r2SCAN predicts that O3-ScNaO₂ (+2% biaxial strain in the (0001) plane) has a CBM effective mass of 1.25 m_0.
r2SCAN gives Cs2SnGeI6 (Fm-3m) a ρ of 4.51 g/cm^3, an energy above the convex hull of competing phases of 14 meV/atom and a cohesion energy of 2.59 eV/atom.
r2SCAN+U gives UFe₄K₂O₁₀ (R3, no. 146) a ρ of 5.30 g/cm^3 and an energy above the convex hull of competing phases of 90 meV/atom.
LDA gives fluorite-type lanthanum dihydride (Fm3̄m, no. 225) (at 2.5 GPa) a DOS near EF (about ±0.2 eV) of 0.306 states/eV per atom, a Fermi velocity averaged over the Fermi surface of 5.233 10⁵ m/s, a directionally averaged bare plasma frequency of 4.088 eV and a ρ × λ (directional average) of 16.10 10⁻¹⁶ Ω m². In experiments on LaH2 (Fm-3m), the plasma energy is 3.88 eV (film, ellipsometry).
PBE predicts that α-quartz SiO2 (P3221) has a net magnetization of 0.00 μB/atom.
PET-OMat, quasi-harmonic to first order (on a structure that the potential relaxed and DFT didn't) gives NdRe2B2 (Fddd) a MLIP-predicted CLTE at T = 300 K, averaged over the three axes of 5.4 ×10⁻⁶ K⁻¹, an axial thermal expansivity along a at T = 300 K using a machine-learned force field of -30.7 ×10⁻⁶ K⁻¹, a linear thermal expansion coefficient along the b axis at 300 K from a machine-learned potential of 0.0 ×10⁻⁶ K⁻¹ and an αc (300 K, MLIP) of 47.0 ×10⁻⁶ K⁻¹.
PBE predicts that LiF (lithium fluoride) (at 10 GPa) (remark: without LO-TO splitting) has a highest optical phonon frequency at Γ of 369 cm-1. Measurements on LiF (Fm-3m) at ambient pressure find a highest zone-centre phonon of 305.2 cm⁻¹.
r2SCAN+rVV10 gives BaSi₂ (barium disilicide) (P6/mmm, no. 191) an E_f of -0.43 eV/atom. When BaSi2 (Pnma) is measured, the formation enthalpy is -0.484 eV/atom (powder, Knudsen effusion vapour pressures).
PBE predicts that MnLa₂I (P6̄m2, no. 187) has a ρ of 6.05 g/cm^3, a cohesion energy of 3.63 eV/atom and a density of states at the Fermi energy of 1.21 per eV per atom.
r2SCAN predicts that SrB₃O₅Cl (P4̄2₁m, no. 113) has a ρ of 3.00 g/cm^3, an energy above the convex hull of competing phases of 92 meV/atom and a cohesion energy of 6.26 eV/atom.
r2SCAN+rVV10 predicts that Y3InC (Pm-3m) has a calculated Eg of 0.00 eV.
r2SCAN+rVV10 gives AlSrGeH (P3m1, no. 156) a calculated Eg (direct) of 1.606 eV.
r2SCAN+rVV10, from the optical spectrum predicts that Na₄KSb₄ (Immm, no. 71) has a plasma frequency of the Drude term of 5.15 eV.
r2SCAN predicts that PrGaSi (I41md) (remark: 4f moments left out) has a net magnetization of 0.00 μB/atom.
r2SCAN+rVV10 gives ZnCuKS₂ (I4̄m2, no. 119) a calculated Kane energy at the minimum direct band gap of 1.60 eV.
r2SCANh gives fluorite calcium fluoride a calculated Eg (direct) of 9.347 eV. As measured, it has a smallest direct gap of 12.1 eV (far-UV reflectance).
vdW-DF-C09 predicts that a nanosheet of Bi₂YSbS₆ (Cm, no. 8) (2 layers) has an energy of cleavage of 0.45 J/m2.
PBE predicts that NbLi₃Se₄ (P4̄3m, no. 215) has an E_f of -1.04 eV/atom.
r2SCAN gives Cd₂Hg (Cmmm, no. 65) a net magnetization of 0.00 μB/atom.
PBEsol+D3 predicts that Si₂N₂O (disilicon dinitride oxide) (Cmc2₁, no. 36) (-2% biaxial strain in the (010) plane) has a calculated Eg (direct) of 5.468 eV.
r2SCAN gives beta-lithium phosphate (Pmn2₁, no. 31) an incompressibility of 77 GPa.
r2SCAN gives AlMgKF₆ (P4mm, no. 99) an average volume per atom of 13.1 Å3/atom.
r2SCAN predicts that RbReO4 (I41/a) has a net magnetization of 0.00 μB/atom.
r2SCAN+D3(BJ) predicts that ScC₂ (P6/mmm, no. 191) has a DOS near EF (about ±0.2 eV) of 0.322 states/eV per atom, a Fermi velocity averaged over the Fermi surface of 6.840 10⁵ m/s, a directionally averaged bare plasma frequency of 7.354 eV, a free-carrier plasma energy in the ab plane of 7.016 eV, a ħω_p,c of 7.987 eV and a ρ × λ (directional average) of 7.057 10⁻¹⁶ Ω m².
r2SCAN predicts that LuPO₄ (lutetium phosphate) (I4₁/a, no. 88) has an E_f of -3.18 eV/atom. When LuPO4 (I41/amd) is measured, the formation enthalpy is -1956 kJ/mol (powder, 298.15 K, oxide-melt solution calorimetry).
r2SCAN predicts that Re₂MoV (Fm3̄m, no. 225) has a largest site-resolved magnetic moment of 0.32 μB, a saturation magnetisation μ_0M_s of 0.06 T, a magnitude of the spin polarisation P at the Fermi energy of 22 % and an energy by which FM order is favored over the best competing order of 5 meV per magnetic atom.
r2SCAN predicts that Al₂Nb₄CN (P3̄m1, no. 164) has an E_f of -0.72 eV/atom.
HSE06 predicts that BiInTe2 (R-3m) has a calculated Eg of 0.00 eV.
r2SCAN+rVV10 predicts that GdRb₃F₆ (P2₁/c, no. 14) has a ρ of 4.23 g/cm^3 and a cohesion energy of 4.75 eV/atom.
HSE06+D3 predicts that ZnGa₂Se₄ (zinc gallium selenide) (Fd3̄m, no. 227) has a net magnetization of 0.00 μB/atom.
r2SCAN gives Al₂Au₂Ba (I4/mmm, no. 139) a net magnetization of 0.00 μB/atom.
r2SCAN predicts that Cu3Au-type Ir₃Nb has a DOS near EF (about ±0.2 eV) of 0.347 states/eV per atom, a Fermi velocity averaged over the Fermi surface of 6.492 10⁵ m/s, a G_VRH of 217.8 GPa, an aggregate Young's modulus Y (VRH) of 535.9 GPa, an elastic stiffness c11 of 554.3 GPa and an elastic stiffness c12 of 219.1 GPa.